DFT results

Mn2GeBr6 (C2/m), two-dimensional (2D) nanosheet, 1 layer
functional: LDA+U
E_vac − E_CBM: 3.7 eV

BaAgIn2Sn (I4mm)
functional: DFT-r2SCAN
density of states at the Fermi level: 0.23 per eV per atom

YbCoO3 (Pnma)
functional: r²SCAN+U
energy above the ground-state hull: 26 meV per atom
ρ_calc: 9.21 g/cm^3
DFT+SOC formation energy: -2.391 eV per atom

pyrite-type MgTe2 (Pa-3)
functional: DFT-r2SCAN
average volume per atom: 30 Å³ per atom
expt.: volume 28.89 Å³/atom (diffraction)

Fe10O11 (P-1)
functional: r²SCAN+U
11 component of the elastic stiffness tensor in Voigt notation: 298 GPa
12 component of the elastic stiffness tensor in Voigt notation: 133 GPa
13 component of the elastic stiffness tensor in Voigt notation: 132 GPa
22 component of the elastic stiffness tensor in Voigt notation: 235 GPa
23 component of the elastic stiffness tensor in Voigt notation: 104 GPa
33 component of the elastic stiffness tensor in Voigt notation: 235 GPa

Sr2Ca6La (P-6m2)
functional: DFT-r2SCAN
average Bader volume of Sr: 39.7 Å³
average Bader volume of Ca: 39.4 Å³
average Bader volume of La: 65.3 Å³

TlNp2Cl7 (C2/m)
functional: r²SCAN+U
closest Np–Cl contact distance: 2.75 Å
closest Tl–Cl contact distance: 3.23 Å

FePt6Au (P4/mmm)
functional: DFT-r2SCAN
11 component of the elastic stiffness tensor in Voigt notation: 302 GPa
12 component of the elastic stiffness tensor in Voigt notation: 220 GPa
13 component of the elastic stiffness tensor in Voigt notation: 205 GPa
33 component of the elastic stiffness tensor in Voigt notation: 303 GPa
44 component of the elastic stiffness tensor in Voigt notation: 76.8 GPa
66 component of the elastic stiffness tensor in Voigt notation: 97.9 GPa

CaMgPd4Sn2 (R-3m)
functional: DFT-r2SCAN
interband contribution to ε2 at 0.5 eV: 26
interband contribution to ε2 at 0.75 eV: 12
interband contribution to ε2 at 1 eV: 9.5
interband contribution to ε2 at 1.25 eV: 7.1
interband contribution to ε2 at 1.5 eV: 8.5
interband contribution to ε2 at 2 eV: 8.2

Pt3Cu4 (R-3)
functional: DFT-r2SCAN
average interband dielectric loss factor ε″ over the 800–2500 nm band: 35

half-Heusler LiAlSi
functional: the study of doping limits (r²SCAN, against HSE06's band edges)
n-type dopability limit below the conduction-band minimum (CBM): -0.45 eV
p-type doping limit relative to the valence band maximum: -0.35 eV
min(n-type doping limit below CBM, p-type doping limit above VBM): -0.45 eV

La5Pb3S (P63/mcm)
functional: DFT-r2SCAN
number of electrons in occupied 5d states per La atom: 2.0
barycentre of the filled part of the La 5d band referenced to the Fermi energy: -1.98 eV
number of electrons in occupied 4f states per La atom: 0.1
barycentre of the filled part of the La 4f band referenced to the Fermi energy: -1.49 eV
number of electrons in occupied 6s states per Pb atom: 1.5
barycentre of the filled part of the Pb 6s band referenced to the Fermi energy: -8.33 eV

Cs3Sb2Br6Cl3 (P-3m1)
functional: r²SCAN+rVV10
theoretical minimum vertical gap between the valence and conduction bands: 2.14 eV
theoretical band gap with SOC: 2.05 eV

Li2ZnSnS4 (Pc)
functional: DFT-r2SCAN
incompressibility: 42 GPa

BaGaAlO4 (C2)
functional: DFT-r2SCAN
46 component of the elastic stiffness tensor in Voigt notation: 1.5 GPa

aluminum nitride, +0.75% shear strain between [0001] and [1-100]
functional: PET-OMat-S+D3(BJ) (machine-learned potential)
energy difference ΔE with respect to the unstrained lattice: 0.200 meV per atom
shear stress τ: 0.826 GPa